Computed values

hcp Y [P63/mmc, hexagonal] (without spin polarization) was studied in r²SCAN+rVV10, where its volume equals 33.0 Å³ per atom. When Y (P63/mmc) is measured, the volume is 33.01 Å³/atom (diffraction). Within DFT-PBEsol, rhombohedral In3Al4P4Bi3 [R3m, rhombohedral] is found to have a volume of 26.2 Å³ per atom. Zr2PdSi2 [Immm] was studied in SevenNet-0 (machine-learned potential), where its volume equals 17.2 Å³ per atom. Within rev-vdW-DF2, trigonal Cd2Hg2STe3 [P3m1, trigonal] (under biaxial strain of +1% in the (0001) plane) is found to have a volume of 34.3 Å³ per atom. Sr3Zn11 [Immm] was studied in DFT-r2SCAN, where its volume equals 19.8 Å³ per atom. Within DFT-r2SCAN, trigonal Sr2IrZn6 [P-3m1, trigonal] is found to have a volume of 19.5 Å³ per atom. tetragonal Au2CuGe [P4/mmm, tetragonal] was studied in DFT-r2SCAN, where its volume equals 16.2 Å³ per atom. Within r²SCAN+U+rVV10, rhombohedral Sb2Te3 [R-3m] is found to have a volume of 32.8 Å³ per atom. Experimentally, it has a volume of 31.97 Å³/atom (302 K, diffraction).